Simulation summary

* Al2GaPAs2 (P3m1, trigonal): PET-OMAD-S (machine-learned potential) lowest optical phonon at the zone centre (negative if imaginary) 56.92 cm⁻¹, mean linear thermal expansion coefficient at 300 K 3.951 10⁻⁶/K, thermal expansion coefficient across the c axis at 300 K 4.503 10⁻⁶/K, thermal expansion coefficient along the c axis at 300 K 2.848 10⁻⁶/K, mean Grüneisen parameter at 300 K 0.505, heat capacity at constant pressure at 300 K 132.90 J/(mol K)
* Sc2AsSe (P4/mmm, tetragonal): PET-OMAD-S (machine-learned potential) lowest optical phonon at the zone centre (negative if imaginary) 94.84 cm⁻¹, mean linear thermal expansion coefficient at 300 K 10.57 10⁻⁶/K, thermal expansion coefficient across the c axis at 300 K 10.87 10⁻⁶/K, thermal expansion coefficient along the c axis at 300 K 9.979 10⁻⁶/K, mean Grüneisen parameter at 300 K 1.482, heat capacity at constant pressure at 300 K 94.60 J/(mol K)
* MoAsP (C2/m, monoclinic): r²SCAN lowest optical phonon at the zone centre (negative if imaginary) 152.3 cm⁻¹, mean linear thermal expansion coefficient at 300 K 7.950 10⁻⁶/K, mean Grüneisen parameter at 300 K 1.610, heat capacity at constant pressure at 300 K 68.85 J/(mol K), entropy at 298.15 K 77.31 J/(mol K)
* CrB-type tantalum monoboride (TaB): r²SCAN lowest optical phonon at the zone centre (negative if imaginary) 168.2 cm⁻¹, mean linear thermal expansion coefficient at 300 K 4.788 10⁻⁶/K, mean Grüneisen parameter at 300 K 1.563, heat capacity at constant pressure at 300 K 37.64 J/(mol K), entropy at 298.15 K 37.50 J/(mol K); vs measured: heat capacity = 47.34 J/(mol K) (CrB type)
* PtPd (P-6m2): PET-OMAD-S (machine-learned potential) lowest optical phonon at the zone centre (negative if imaginary) 59.63 cm⁻¹, mean linear thermal expansion coefficient at 300 K 11.81 10⁻⁶/K, thermal expansion coefficient across the c axis at 300 K 15.69 10⁻⁶/K, thermal expansion coefficient along the c axis at 300 K 4.061 10⁻⁶/K, mean Grüneisen parameter at 300 K 3.083, heat capacity at constant pressure at 300 K 49.68 J/(mol K)
* CuHg2InTe4 (I-42m): r²SCAN lowest optical phonon at the zone centre (negative if imaginary) 29.79 cm⁻¹, mean linear thermal expansion coefficient at 300 K 8.138 10⁻⁶/K, mean Grüneisen parameter at 300 K 0.877, heat capacity at constant pressure at 300 K 196.24 J/(mol K), entropy at 298.15 K 389.36 J/(mol K)
* Cu2MgSiS2Se2 (Fmm2, orthorhombic): PBEsol lowest optical phonon at the zone centre (negative if imaginary) 57.22 cm⁻¹, mean linear thermal expansion coefficient at 300 K 6.516 10⁻⁶/K, mean Grüneisen parameter at 300 K 0.778, heat capacity at constant pressure at 300 K 180.08 J/(mol K), entropy at 298.15 K 247.60 J/(mol K)
* α-SnS (Pnma), at 3 GPa: PET-OMAD-S (machine-learned potential) lowest optical phonon at the zone centre (negative if imaginary) 33.43 cm⁻¹, mean linear thermal expansion coefficient at 300 K 9.170 10⁻⁶/K, mean Grüneisen parameter at 300 K 0.881, heat capacity at constant pressure at 300 K 47.72 J/(mol K), entropy at 298.15 K 75.30 J/(mol K); vs measured: SnS (Pnma) at ambient pressure: heat capacity = 49 J/(mol K) (298 K), standard entropy = 77 J/(mol K) (298 K, marked uncertain); SnS (α, Pnma) at ambient pressure: linear thermal expansion coefficient = 14.1 10⁻⁶/K (300 K, average over axes)
* GaTaO4 (gallium tantalate) (Cmmm, orthorhombic): r²SCAN lowest optical phonon at the zone centre (negative if imaginary) 94.90 cm⁻¹, mean linear thermal expansion coefficient at 300 K 5.241 10⁻⁶/K, mean Grüneisen parameter at 300 K 1.165, heat capacity at constant pressure at 300 K 112.02 J/(mol K), entropy at 298.15 K 109.62 J/(mol K)
* MgZrPtAg (F-43m): PET-OMAD-S (machine-learned potential) lowest optical phonon at the zone centre (negative if imaginary) 76.54 cm⁻¹, mean linear thermal expansion coefficient at 300 K 12.78 10⁻⁶/K, mean Grüneisen parameter at 300 K 2.155, heat capacity at constant pressure at 300 K 97.32 J/(mol K), entropy at 298.15 K 157.88 J/(mol K)
* ZrTaN (P4/nmm, tetragonal): PET-OMAD-S (machine-learned potential) lowest optical phonon at the zone centre (negative if imaginary) 66.39 cm⁻¹, mean linear thermal expansion coefficient at 300 K 3.214 10⁻⁶/K, mean Grüneisen parameter at 300 K 0.583, heat capacity at constant pressure at 300 K 62.88 J/(mol K), entropy at 298.15 K 86.07 J/(mol K)
* PtIrW2 (P4/mmm, tetragonal): PET-OMAD-S (machine-learned potential) lowest optical phonon at the zone centre (negative if imaginary) 88.05 cm⁻¹, mean linear thermal expansion coefficient at 300 K 5.862 10⁻⁶/K, thermal expansion coefficient across the c axis at 300 K 5.676 10⁻⁶/K, thermal expansion coefficient along the c axis at 300 K 6.234 10⁻⁶/K, mean Grüneisen parameter at 300 K 2.143, heat capacity at constant pressure at 300 K 97.12 J/(mol K)
* Cu4KS3 (P4/mmm, tetragonal): PET-OMAD-S (machine-learned potential) lowest optical phonon at the zone centre (negative if imaginary) 61.17 cm⁻¹, mean linear thermal expansion coefficient at 300 K 28.20 10⁻⁶/K, mean Grüneisen parameter at 300 K 1.802, heat capacity at constant pressure at 300 K 197.20 J/(mol K), entropy at 298.15 K 311.44 J/(mol K)
* Cd2MgS3 (I-4m2, tetragonal): PBEsol lowest optical phonon at the zone centre (negative if imaginary) 50.94 cm⁻¹, mean linear thermal expansion coefficient at 300 K 3.914 10⁻⁶/K, mean Grüneisen parameter at 300 K 0.451, heat capacity at constant pressure at 300 K 136.62 J/(mol K), entropy at 298.15 K 196.80 J/(mol K)
* Y2C3N6 (C2/m, monoclinic): r²SCAN lowest optical phonon at the zone centre (negative if imaginary) 111.2 cm⁻¹, mean linear thermal expansion coefficient at 300 K 7.944 10⁻⁶/K, mean Grüneisen parameter at 300 K 1.093, heat capacity at constant pressure at 300 K 180.1 J/(mol K), entropy at 298.15 K 181.5 J/(mol K)
* GaSc4N5 (Immm, orthorhombic): PET-OMAD-S (machine-learned potential) lowest optical phonon at the zone centre (negative if imaginary) 100.9 cm⁻¹, mean linear thermal expansion coefficient at 300 K 10.58 10⁻⁶/K, mean Grüneisen parameter at 300 K 2.145, heat capacity at constant pressure at 300 K 195.5 J/(mol K), entropy at 298.15 K 171.1 J/(mol K)
* InCu4Mg (F-43m, cubic): PBEsol lowest optical phonon at the zone centre (negative if imaginary) 95.37 cm⁻¹, mean linear thermal expansion coefficient at 300 K 16.36 10⁻⁶/K, mean Grüneisen parameter at 300 K 2.005, heat capacity at constant pressure at 300 K 147.84 J/(mol K), entropy at 298.15 K 209.28 J/(mol K)
* AlN (P42/mnm): PBEsol lowest optical phonon at the zone centre (negative if imaginary) 141.3 cm⁻¹, mean linear thermal expansion coefficient at 300 K 2.895 10⁻⁶/K, mean Grüneisen parameter at 300 K 0.698, heat capacity at constant pressure at 300 K 30.74 J/(mol K), entropy at 298.15 K 21.22 J/(mol K); vs measured: AlN (P63mc): linear thermal expansion coefficient = 2.56 10⁻⁶/K (295 K, compiled room-temperature measurements), heat capacity = 30.2 J/(mol K) (300 K, tabulated as constant-volume specific heat), standard entropy = 20.2 J/(mol K) (single crystal, 298 K)
* CaMg3O4 (Pmmm, orthorhombic): PET-OMAD-S (machine-learned potential) lowest optical phonon at the zone centre (negative if imaginary) 161.8 cm⁻¹, mean linear thermal expansion coefficient at 300 K 12.99 10⁻⁶/K, mean Grüneisen parameter at 300 K 1.750, heat capacity at constant pressure at 300 K 160.64 J/(mol K), entropy at 298.15 K 134.16 J/(mol K)
* Sc2PSe (P4/mmm): PET-OMAD-S (machine-learned potential) lowest optical phonon at the zone centre (negative if imaginary) 112.7 cm⁻¹, mean linear thermal expansion coefficient at 300 K 11.69 10⁻⁶/K, thermal expansion coefficient across the c axis at 300 K 11.80 10⁻⁶/K, thermal expansion coefficient along the c axis at 300 K 11.47 10⁻⁶/K, mean Grüneisen parameter at 300 K 1.528, heat capacity at constant pressure at 300 K 92.52 J/(mol K)
* BeSnP2 (I-42d): PBEsol lowest optical phonon at the zone centre (negative if imaginary) 98.15 cm⁻¹, mean linear thermal expansion coefficient at 300 K 4.452 10⁻⁶/K, mean Grüneisen parameter at 300 K 0.602, heat capacity at constant pressure at 300 K 81.68 J/(mol K), entropy at 298.15 K 92.40 J/(mol K)
* Cu3Al (P63/mmc): PBEsol lowest optical phonon at the zone centre (negative if imaginary) 122.1 cm⁻¹, mean linear thermal expansion coefficient at 300 K 14.14 10⁻⁶/K, thermal expansion coefficient across the c axis at 300 K 14.10 10⁻⁶/K, thermal expansion coefficient along the c axis at 300 K 14.22 10⁻⁶/K, mean Grüneisen parameter at 300 K 1.999, heat capacity at constant pressure at 300 K 95.72 J/(mol K); vs measured: Cu3Al (phase not stated): heat capacity = 96.4 J/(mol K) (298 K)
* Sc2C3N6 (C2/m, monoclinic): PET-OMAD-S (machine-learned potential) lowest optical phonon at the zone centre (negative if imaginary) 157.1 cm⁻¹, mean linear thermal expansion coefficient at 300 K 10.81 10⁻⁶/K, mean Grüneisen parameter at 300 K 1.361, heat capacity at constant pressure at 300 K 179.1 J/(mol K), entropy at 298.15 K 160.8 J/(mol K)
* Ti2CuRu (Fm-3m, cubic): LDA lowest optical phonon at the zone centre (negative if imaginary) 146.2 cm⁻¹, mean linear thermal expansion coefficient at 300 K 9.144 10⁻⁶/K, mean Grüneisen parameter at 300 K 1.912, heat capacity at constant pressure at 300 K 96.76 J/(mol K), entropy at 298.15 K 127.72 J/(mol K)